Simulation summary

* Al<sub>2</sub>As<sub>3</sub>In<sub>2</sub>Sb (P-4m2): PET-OMat-S (machine-learned potential) B<sub>0</sub> 53 GPa
* Ca2Rh3IrSb4 (P-4m2): r2SCAN electronic density of states N(E<sub>F</sub>) with SO coupling 0.55 per eV per atom
* CrMo<sub>5</sub>W<sub>4</sub> (P4/mmm): r2SCAN electronic density of states N(E<sub>F</sub>) with SO coupling 0.50 per eV per atom
* BrIn<sub>5</sub>S<sub>5</sub> (Pmn2<sub>1</sub>): HSE06 + spin-orbit coupling Seebeck coefficient S of the undoped material at 900 K -196 μV/K
* La6CrO12 (R-3), electrons: HSE06 + spin-orbit coupling (remark: The electrons are so heavy that they may hop rather than move in bands, which the calculation assumes) S (300 K, doping 1e+18 cm⁻³) -769 μV/K, S (300 K, doping 1e+19 cm⁻³) -570 μV/K, S (300 K, doping 1e+20 cm⁻³) -372 μV/K, S (300 K, doping 1e+21 cm⁻³) -172 μV/K
* GeMoTe<sub>6</sub> (C2/m): r2SCAN+rVV10 Mo quadrupolar coupling constant C<sub>Q</sub> (absolute value) 1.17 MHz, highest Mo NQR frequency 0.352 MHz
* Se<sub>4</sub>Te<sub>3</sub> (C2/m): HSE06 + spin-orbit coupling Seebeck coefficient S of the undoped material at room temperature 1 μV/K, Seebeck coefficient S of the undoped material at 600 K 3 μV/K, Seebeck coefficient S of the undoped material at 900 K 7 μV/K
* La<sub>2</sub>O<sub>3</sub>-Nb<sub>2</sub>O<sub>5</sub>-B<sub>2</sub>O<sub>3</sub>-SiO<sub>2</sub>-MgO glass (molar ratio 6.6:3.5:19.4:8.1:62.4): r2SCAN+rVV10 (remark: a learned potential made the glass) density d 3.56 g cm⁻³
* SrRh2Ir (R-3m): r2SCAN mean Bader basin volume V<sub>Bader</sub> of Sr 16.7 Å³, mean Bader basin volume V<sub>Bader</sub> of Rh 18.8 Å³, mean Bader basin volume V<sub>Bader</sub> of Ir 19.9 Å³
* IrNbNi<sub>4</sub> (F-43m): PET-OMat-S (machine-learned potential) B<sub>0</sub> 236 GPa
* Fe<sub>3</sub>Pt<sub>4</sub>V<sub>2</sub> (C2/m): r2SCAN (remark: metallic, and in good metals electrons carry most of the heat) B/G 2.10, longitudinal sound velocity 4.89 km s⁻¹, sound velocity v<sub>T</sub> (shear mode) 2.64 km s⁻¹, average elastic wave velocity v<sub>m</sub> 2.95 km s⁻¹, T<sub>Debye</sub> 365 K, κ<sub>min</sub> 0.98 W/(m K)
* Ag<sub>4</sub>GaIn (C2/m): r2SCAN imaginary dielectric function ε<sub>2</sub> (interband only) at 0.5 eV 49, imaginary dielectric function ε<sub>2</sub> (interband only) at 0.75 eV 40, imaginary dielectric function ε<sub>2</sub> (interband only) at 1 eV 37, imaginary dielectric function ε<sub>2</sub> (interband only) at 1.25 eV 18, imaginary dielectric function ε<sub>2</sub> (interband only) at 1.5 eV 13, imaginary dielectric function ε<sub>2</sub> (interband only) at 2 eV 13
* SrCaTe4 (P4/nbm): LDA (remark: doubtful: it includes the strain energy of another functional's geometry) E<sub>form</sub> -1.2 eV atom⁻¹
* R-3m antimony telluride (0001)/Fm-3m strontium sulfide (100) junction: r2SCAN+rVV10 interfacial work of separation 0.324 J/m2, smallest cross-interface atomic separation 3.53 Å, interface dipole barrier 0.360 eV
* CaGe<sub>2</sub>Ir (Cmcm): r2SCAN mean Bader basin volume V<sub>Bader</sub> of Ca 14.0 Å³, mean Bader basin volume V<sub>Bader</sub> of Ir 24.8 Å³, mean Bader basin volume V<sub>Bader</sub> of Ge 20.6 Å³
* GeO<sub>6</sub>S<sub>2</sub> (P2<sub>1</sub>/c), Ga<sub>Ge</sub>: r2SCAN with HSE06 band edges (remark: further charges may be stable) no. of unpaired e⁻ (charge +2) 1, no. of unpaired e⁻ (charge 0) 1, no. of unpaired e⁻ (charge -1) 0.00
* K2Mo2O7 (P-1): r2SCAN vibrational Helmholtz free energy at 50 K 65 meV per atom, vibrational Helmholtz free energy at 100 K 62 meV per atom, vibrational Helmholtz free energy at 200 K 48 meV per atom, vibrational Helmholtz free energy at 298 K 27 meV per atom, vibrational Helmholtz free energy at 600 K -75 meV per atom, vibrational Helmholtz free energy at 1000 K -265 meV per atom
* CsS<sub>2</sub>SeTi(100) slab (P-1), thickness t = 16.1 Å: AM05 surface ionization energy 4.7 eV
* NdFeO3 (Pnma): r2SCAN+U E<sub>form</sub> -2.8 eV atom⁻¹; vs expt.: formation enthalpy -1358 kJ/mol (298.15 K, solid-state electrochemical cells and DSC)
* Ni<sub>3</sub>PdPtY (Imma): SevenNet-0 (machine-learned potential) cell volume per atom 15 Å3/atom
* CrB4O6N (P63/m): Boltzmann equation in r2SCAN+U wave-like tunneling fraction of the lattice thermal conductivity at room temperature from the Boltzmann transport equation with r2SCAN+U 2.20 %, mean phonon Γ/ω at room temperature (r2SCAN+U BTE) 1.18 %
* PtSi<sub>2</sub> (Cmce): PET-OMat-S (machine-learned potential) E<sub>form</sub> -0.4 eV atom⁻¹
* CrNb<sub>6</sub> (C2/m), uniaxial strain ε = -0.5% along [100]: GFN1-xTB (tight binding) elastic strain energy 0.139 meV per atom, stress along the uniaxial loading direction (positive for tension) -0.472 GPa
* K3V2Cl7 (I4/mmm): r2SCAN+U+rVV10 m<sub>h</sub>* (ab plane) 6.1 m0